DFT-r2SCAN gives the (110) surface of Sr2CuF6 in Cmce (ending in half a plane of F over Sr) a m_loc of the uppermost Cu sites of 0.75 μB.
DFT-HSE06 gives monoclinic ScCoF5 in No. 15 a max abs(m) in Co atomic spheres of 2.61 μB.
WC predicts that RbCu4S3 in P4/mmm has a mean density of states in a window of roughly ±0.2 eV centred on E_F of 0.501 states/eV per atom.
r²SCAN+rVV10 predicts that a monoclinic Sr3Ge2As4(100) slab in No. 14 (outermost layer Sr (out of SrGe), subsurface half a layer of As, Ge, 2 Sr, Ge (out of SrGe) and As, from the bulk band edges) has an E_vac − E_VBM of 2.10 eV.
DD-RSH-CAM predicts that triclinic C10H6N2O4 in No. 2 has a calculated bandgap of 4.16 eV.
DFT-r2SCAN predicts that rhombohedral Fe2Ce5B6 in No. 166 has a real part of the dielectric function at 633 nm of 4.8 and an imaginary relative permittivity (2nk) at 633 nm of 22.
r²SCAN+rVV10 predicts that rhombohedral SmRbSe2 in No. 166 has an average volume per atom of 31.3 Å³/atom. When it is measured, the volume is 31.26 Å³/atom (153 K, diffraction).
DFT-r2SCAN predicts that W2MnFe3 in P63/mmc has a W 5d contribution to N(E_F) in states per eV per W atom of 0.66, a Mn 3d contribution to N(E_F) in states per eV per Mn atom of 0.54 and a Fe 3d contribution to N(E_F) in states per eV per Fe atom of 0.79.
SCAN gives cubic ZnCaRb2F6 in No. 225 a calculated bandgap of 6.24 eV.
r²SCAN with hybrid band edges gives a-Ta0.8Ti0.2O2.4 on GaN (remark: a learned potential made the glass; this method failed a lab check: barrier for electrons) a conduction band offset (CBO, barrier for electrons) of 1.065 eV.
DFT-r2SCAN predicts that orthorhombic Sn6Ni4La in No. 42 has an average volume per atom of 19.9 Å³/atom.
DFT-HSE06 gives monoclinic MoFrCl6 in No. 15 a max abs(m) in Mo atomic spheres of 0.70 μB.